Formula & Symmetry & Case & Method & Remark & Result & lab value \\
\hline
two-layer La$_{2}$PBr$_{2}$ & - & - & r2SCAN+rVV10 & - & work of separation 0.204 J/m²; shear stiffness 10.1 GPa/nm; gap between the layers' outermost nuclei 3.049 Å & - \\
chromium(VI) oxide (CrO$_{3}$) & Amm2 & - & r2SCAN+rVV10 shifted to the HSE06 gap & - & refractive index at long wavelengths 2.14; electronic permittivity 4.56; refractive index at 589 nm 2.24; birefringence at long wavelengths 0.322; birefringence at 589 nm 0.396; Abbe number 14 & CrO3 (Ama2): refractive index = 1.722 (film, at 248 nm) \\
SrV$_{6}$O$_{11}$ & Cc & - & r2SCAN+U & - & net moment 0.33 μB per atom & - \\
m-hafnium dioxide & - & indium-magnesium pair (In$_{Hf}$–Mg$_{Hf}$) & PBE0 & the host may rearrange around In_Hf–Mg_Hf(+1); the host may rearrange around In_Hf–Mg_Hf(0) & transition level above valence band (+1/0) 0.82 eV & - \\
B2 RuAl & Pm-3m & - & DFT-r2SCAN & - & shear modulus 116 GPa; Young's modulus 297 GPa & shear modulus = 106 GPa (polycrystal, experimental column of Table 8), Young's modulus = 271 GPa (polycrystal, experimental column of Table 8) \\
rock salt gallium(II) telluride & - & boron-for-tellurium substitution (B$_{Te}$), 1 of 16 replaced & mBEEF & - & density of states within about 0.4 eV of the Fermi level 0.350 states/eV per atom & - \\
CrFeB$_{3}$ & Cmcm & - & DFT-r2SCAN & - & colour CIELAB (L*) 78; colour CIELAB (a*) -2; colour CIELAB (b*) 4; colour CIELAB (C*) 4 & - \\
Be2GeO4 & I-42d & (110) surface & DFT-r2SCAN & - & surface energy 1.14 J/m² & - \\
BaNi$_{2}$As$_{4}$ & Fddd & - & DFT-r2SCAN & - & field gradient Vzz (Ba) 4.34 ×10²¹ V/m²; field gradient's asymmetry (Ba) 0.60; quadrupole coupling size (Ba) 24.8 MHz; highest NQR line (Ba) 13.1 MHz; field gradient Vzz (Ni) -1.54 ×10²¹ V/m²; field gradient's asymmetry (Ni) 0.58 & - \\
FeInO3 & P63/mmc & - & r2SCAN+U & - & largest atomic moment 3.82 μB; magnetisation 0.00 T; lead of parallel spins over the best other order -200 meV per magnetic atom & - \\
Nb$_{3}$Ru$_{5}$B$_{2}$ & P4/mbm & - & DFT-r2SCAN & - & shear modulus 159 GPa; Young's modulus 403 GPa & - \\
magnesium tin nitride (MgSnN$_{2}$) & Cm & - & SevenNet-l3i5+D3(BJ) (machine-learned potential) & without LO-TO splitting & top optical phonon 650 cm⁻¹ & - \\
Ca2HfO4 & Pbam & O vacancy, site 4g at 0.23 0.04 0 & r2SCAN with HSE06 band edges & further charges may be stable & unpaired electrons (charge +2) 0.00; unpaired electrons (charge +1) 1; unpaired electrons (charge 0) 0.00 & - \\
PdBiSb & F$\bar{4}$3m & - & r2SCAN+rVV10 & - & absorption of a small sphere in water (400 to 700 nm) 14 μm²/μm³; absorption of a small sphere in water (700 to 1350 nm) 3.0 μm²/μm³ & - \\
V$_{3}$FeRu$_{2}$ & Cmmm & - & DFT-r2SCAN & - & states at the Fermi level per eV per atom of its element (V 3d) 1.06; states at the Fermi level per eV per atom of its element (Fe 3d) 0.32; states at the Fermi level per eV per atom of its element (Ru 4d) 0.38 & - \\
PdSnAs & F$\bar{4}$3m & - & DFT-r2SCAN & - & energy of formation -0.21 eV per atom & - \\
Fe2PdSb6 & P21 & double counting: fixed, bands: r2scan, kelvin: 400 & r2SCAN+DMFT at 400 K with a fixed double counting, paramagnetic & - & paramagnet's gap by DMFT 0.0 eV; paramagnet's largest lasting local moment along one axis by DMFT 0.49 μB; largest instantaneous local moment along one axis by DMFT 1.72 μB & - \\
dicopper antimonide (Cu$_{2}$Sb) & C2/m & - & r2SCAN+rVV10 & - & interband ε2 (3 eV) 10; interband ε2 (5 eV) 7.4 & - \\
zincospiroffite (Zn$_{2}$Te$_{3}$O$_{8}$) & - & nitrogen-for-oxygen substitution (N$_{O}$), Wyckoff position 8f (0.24, 0.52, 0.46), at the chemical potential limit most favorable to the defect & r2SCAN with HSE06 band edges & - & formation energy with Fermi level at valence band top (charge +2) 1.25 eV; formation energy with Fermi level at valence band top (charge 0) 3.76 eV; formation energy with Fermi level at valence band top (charge -1) 5.08 eV & - \\
MgCd$_{2}$Te$_{3}$ & Cc & fluorine-for-tellurium substitution (F$_{Te}$), Wyckoff site 4a, x = 0.38, y = 0.42, z = 0.13 & r2SCAN+rVV10 with HSE06 band edges & - & zero phonon line (electron capture at charge 0) 1.22 eV; relaxation energy (electron capture at charge 0) 1.44 eV; mean phonon energy (electron capture at charge 0) 8 meV; lower bound on the Huang Rhys factor (electron capture at charge 0) 170.6; classical barrier to nonradiative capture (electron capture at charge 0) 0.01 eV & - \\
ordered AuSn$_{0.5}$Ge$_{0.5}$ & R$\bar{3}$m & - & DFT-r2SCAN & - & energy of formation 0.03 eV per atom & - \\
C$_{8}$H$_{6}$Br$_{2}$HgN$_{4}$ & P2$_{1}$/c & n-type carriers & HSE06 + spin-orbit coupling & - & Seebeck coefficient at 300 K (doping 1e+18 per cm³) -666 μV/K; Seebeck coefficient at 300 K (doping 1e+19 per cm³) -467 μV/K; Seebeck coefficient at 300 K (doping 1e+20 per cm³) -269 μV/K; Seebeck coefficient at 300 K (doping 1e+21 per cm³) -69 μV/K & - \\
lanthanum pentaphosphide (LaP$_{5}$) & P2$_{1}$/m & neutral lanthanum vacancy (V$_{La}$), 2e (0.12, 0.25, 0.47), La-rich environment & DFT-r2SCAN & - & unrelaxed formation energy 6.33 eV & - \\
Sr$_{2}$CaZn$_{3}$ & P4/mmm & - & DFT-r2SCAN & - & reflectance (450 nm) 61 %; reflectance (550 nm) 60 %; reflectance (633 nm) 59 %; reflectance (650 nm) 59 % & - \\